Benchmark for CuFeS2 (I-42d)

### Lattice thermal conductivity at 300 K
| source | value | notes |
|---|---|---|
| r2SCAN | 12 W/(m K) | calculated |
| measured | 5.7 W/(m K) | thermal conductivity, 300 K |
| measured | 8.5 W/(m K) | thermal conductivity, chalcopyrite, 298 K |
| measured | 0.065 W/(cm K), or 6.5 W/(m K) | thermal conductivity, chalcopyrite |
| measured | 8.42 W/(m K) | thermal conductivity, 298 K, lattice part |

### Néel temperature
| source | value | notes |
|---|---|---|
| r2SCAN linear response, Monte Carlo | 717 K | calculated |
| r2SCAN | 718 K | calculated |
| measured | 825 K | chalcopyrite |
| measured | 800 K | chalcopyrite |
| measured | 550 °C, or 823 K | chalcopyrite |
| measured | 815 K | - |

### Shear modulus
| source | value | notes |
|---|---|---|
| r2SCAN | 27 GPa | calculated |
| measured | 26.94 GPa | tetragonal chalcopyrite, ceramic, 300 K, derived from ultrasonic sound velocities |

### Volume
| source | value | notes |
|---|---|---|
| PBE0 | 18.62 Å³/atom | calculated |
| PBEsol | 16.86 Å³/atom | calculated |
| AM05 | 16.97 Å³/atom | calculated |
| RPBE | 18.76 Å³/atom | calculated |
| r2SCAN | 18 Å³/atom | calculated |
| vdW-DF2 | 19.67 Å³/atom | calculated |
| HSEsol | 17.95 Å³/atom | calculated |
| revTPSS | 17.68 Å³/atom | calculated |
| LAK | 19.16 Å³/atom | calculated |
| HSE06 | 18.65 Å³/atom | calculated |
| LDA | 15.88 Å³/atom | calculated |
| rVV10 | 18.2 Å³/atom | calculated |
| r2SCAN0 | 18.58 Å³/atom | calculated |
| PBE | 17.96 Å³/atom | calculated |
| measured | 18.22 Å³/atom | diffraction |

### Band gap
| source | value | notes |
|---|---|---|
| mTASK, on the r2SCAN structure | 0.97 eV | calculated |
| G0W0@HSE06, on the r2SCAN structure | 1.24 eV | calculated |
| PBE0 | 2.30 eV | calculated |
| LAK | 0.66 eV | calculated |
| PBEsol | 0.00 eV | calculated |
| r2SCAN0, on the r2SCAN structure | 2.62 eV | calculated |
| LDA | 0.00 eV | calculated |
| PBEsol-1/2, on the r2SCAN structure | 0.69 eV | calculated |
| mBJ | 0.69 eV | calculated |
| B3LYP, on the r2SCAN structure | 1.71 eV | calculated |
| HLE17, on the r2SCAN structure | 0.59 eV | calculated |
| OFR2 | 0.16 eV | calculated |
| HSE06 | 1.58 eV | calculated |
| r2SCAN+DMFT on the frontier bands at 600 K, paramagnetic, on the r2SCAN structure | 0.00 eV | calculated |
| measured | 0.53 eV | chalcopyrite |

### Transverse speed of sound
| source | value | notes |
|---|---|---|
| r2SCAN | 2.52 km/s | calculated |
| PBEsol | 2.15 km/s | calculated |
| RPBE | 2.41 km/s | calculated |
| r2SCAN+rVV10 | 2.47 km/s | calculated |
| vdW-DF-cx | 2.14 km/s | calculated |
| revTPSS | 2.14 km/s | calculated |
| LDA | 2.07 km/s | calculated |
| MS2 | 2.38 km/s | calculated |
| AM05 | 2.21 km/s | calculated |
| BLYP | 2.54 km/s | calculated |
| BEEF-vdW | 2.42 km/s | calculated |
| optB88-vdW | 2.29 km/s | calculated |
| PBE | 2.34 km/s | calculated |
| revPBE | 2.39 km/s | calculated |
| measured | 2.536 km/s | tetragonal chalcopyrite, ceramic, 300 K, ultrasonic 5 MHz transducer |

### Lattice constant a
| source | value | notes |
|---|---|---|
| vdW-DF2 | 5.426 Å | calculated |
| r2SCAN0 | 5.318 Å | calculated |
| BLYP | 5.372 Å | calculated |
| LDA | 5.035 Å | calculated |
| BEEF-vdW | 5.32 Å | calculated |
| r2SCAN | 5.262 Å | calculated |
| r2SCANh | 5.286 Å | calculated |
| HSEsol | 5.261 Å | calculated |
| vdW-DF3-opt2 | 5.221 Å | calculated |
| B3LYP | 5.405 Å | calculated |
| PBEsol | 5.15 Å | calculated |
| PBE0 | 5.325 Å | calculated |
| HSE06 | 5.328 Å | calculated |
| PBE | 5.261 Å | calculated |
| measured | 5.29 Å | chalcopyrite, 298 K |
| measured | 5.28 Å | chalcopyrite |

### Longitudinal speed of sound
| source | value | notes |
|---|---|---|
| LAK | 5.31 km/s | calculated |
| PBE+U | 4.83 km/s | calculated |
| BEEF-vdW | 4.99 km/s | calculated |
| vdW-DF2 | 4.94 km/s | calculated |
| LDA | 4.62 km/s | calculated |
| PBE | 5 km/s | calculated |
| BLYP | 4.99 km/s | calculated |
| r2SCAN | 5.31 km/s | calculated |
| rev-vdW-DF2 | 4.94 km/s | calculated |
| rVV10 | 5.03 km/s | calculated |
| PBEsol | 4.92 km/s | calculated |
| optB86b-vdW | 4.96 km/s | calculated |
| optB88-vdW | 5 km/s | calculated |
| vdW-DF3-opt2 | 4.95 km/s | calculated |
| measured | 4.72 km/s | tetragonal chalcopyrite, ceramic, 300 K, ultrasonic 5 MHz transducer |

### Young's modulus
| source | value | notes |
|---|---|---|
| r2SCAN | 73 GPa | calculated |
| measured | 69.9 GPa | tetragonal chalcopyrite, ceramic, 300 K, derived from ultrasonic sound velocities |

### Density
| source | value | notes |
|---|---|---|
| HSE06 | 4.08 g/cm³ | calculated |
| r2SCANh | 4.17 g/cm³ | calculated |
| r2SCAN+rVV10 | 4.29 g/cm³ | calculated |
| PBE | 4.24 g/cm³ | calculated |
| r2SCAN | 4.23 g/cm³ | calculated |
| measured | 4.2 g/cm³ | - |